KLi2Pu2O7 (C2/m); r2SCAN shifted to the HSE06 gap; n(0) 2.24; ε_inf 5.03; refractive index at 589 nm 2.56; birefringence Δn at long wavelengths 0.140; optical anisotropy Δn (589 nm) 0.624; energy at which direct absorption first reaches 1 per micrometre 2.27 eV
Ta4GaSiC2 (P-6m2); r²SCAN; modulus of rigidity 110 GPa; Young's modulus E 283 GPa; Poisson's ratio 0.29; mass per unit volume 12.6 g/cm^3; bulk modulus B 218 GPa; universal anisotropy factor A_U 1.2
Sr3Fe2O5Br2 (I4/mmm); r2SCAN+U+rVV10; largest on-site spin moment (sphere-integrated) 3.75 Bohr magnetons; vs expt.: ordered moment 4.07 μB (for Fe, at 2 K, by neutron diffraction, on a powder)
Sn3SSe2Te3 (P3m1), on the lattice of Pt3SSe2Te3; r2SCAN+rVV10 (remark: doubtful); N(E) within ~0.2 eV of E_F 0.313 states/eV per atom
MnSiAl2 (I4/mmm); PBEsol+SOC; N(E) within ~0.2 eV of E_F 0.533 states/eV per atom; largest atomic spin magnetic moment 2.188 Bohr magnetons; largest single-atom μ_orb (magnitude) 0.003 Bohr magnetons
GeSb2Te4 (R3m); r2SCAN+rVV10; valence-band separation E_v1 − E_v2 0.57 eV
CuHg2NiF8 (P-1); r2SCAN+U; E_hull 53 meV per atom; mass per unit volume 7.12 g/cm^3; spin-orbit-corrected formation energy per atom -1.792 eV atom⁻¹
LiMnP3O9 (P2_12_12_1); r2SCAN+U; modulus of rigidity 38.8 GPa; Young's modulus E 99.9 GPa; Poisson's ratio 0.29; mass per unit volume 3.09 g/cm^3; bulk modulus B 78.5 GPa; universal anisotropy factor A_U 0.43